First-principles data

Within PET-OMAD-S (machine-learned potential), Ga₃AlP₄ in P4̄m2 is found to have a lowest optical phonon at the zone centre (negative if imaginary) of 81.63 cm⁻¹, a mean linear thermal expansion coefficient at 300 K of 4.267 10⁻⁶/K, a mean Grüneisen parameter at 300 K of 0.571, a heat capacity at constant pressure at 300 K of 173.60 J/(mol K) and an entropy at 298.15 K of 205.84 J/(mol K).
Experiment gives LaI3 (Cmcm) a standard entropy of 214.6 J/(mol K) (298 K). Within a learned potential, harmonic, on a structure that the potential relaxed and DFT didn't, LaI3 in P63/m is found to have a ratio of the lowest phonon gap's upper edge to its lower (1 if there is no gap) by a learned potential of 1, a zero-point energy by a learned potential of 16.5 meV per atom and a vibrational entropy at 298 K by a learned potential of 192.4 J/(mol K).
NaBiCu₂Cl₆ in R3̄ (temperature: 300) was studied in PET-OMAD, anharmonic (SCPH), at 300 K (on a structure that the potential relaxed and DFT didn't), where its volume at 300 K by SCPH in a learned potential equals 25.43 Å³ per atom and its vibrational entropy at 300 K by SCPH in a learned potential equals 424 J/(mol K).
Within PET-OMAD-S (machine-learned potential), Cu₃Ni in P6̄m2 is found to have a lowest optical phonon at the zone centre (negative if imaginary) of 80.05 cm⁻¹, a mean linear thermal expansion coefficient at 300 K of 14.02 10⁻⁶/K, a thermal expansion coefficient across the c axis at 300 K of 12.80 10⁻⁶/K, a thermal expansion coefficient along the c axis at 300 K of 16.44 10⁻⁶/K, a mean Grüneisen parameter at 300 K of 2.008 and a heat capacity at constant pressure at 300 K of 95.60 J/(mol K).
NaPd₂In in I4/mmm was studied in a learned potential, harmonic, at constant volume, on a structure that the potential relaxed and DFT didn't, where its harmonic heat capacity at 298 K by a learned potential equals 94.8 J/(mol K).
Measurements on RbCl (Fm-3m) find a linear thermal expansion coefficient of 36 10⁻⁶/K (300 K), a Grüneisen parameter of 1.606 (rock salt, 295 K), a heat capacity of 52.3 J/(mol K) (300 K) and a standard entropy of 95.9 J/(mol K) (B1, 298.15 K). Within GGA-PBE, rock-salt RbCl in Fm-3m is found to have a mean linear thermal expansion coefficient at 300 K of 41.78 10⁻⁶/K, a mean Grüneisen parameter at 300 K of 1.645, a heat capacity at constant pressure at 300 K of 52.16 J/(mol K) and an entropy at 298.15 K of 98.38 J/(mol K).
Within GGA-PBE, antifluorite Li₂Te is found to have a lowest optical phonon at the zone centre (negative if imaginary) of 244.3 cm⁻¹, a mean linear thermal expansion coefficient at 300 K of 25.87 10⁻⁶/K, a mean Grüneisen parameter at 300 K of 1.241, a heat capacity at constant pressure at 300 K of 69.78 J/(mol K) and an entropy at 298.15 K of 91.23 J/(mol K).
ScPdSn in P6̄2c was studied in PBEsol, quasi-harmonic to first order, at constant pressure, with the electrons' part, if any, where its heat capacity at constant pressure at 300 K by PBEsol equals 73.8 J/(mol K).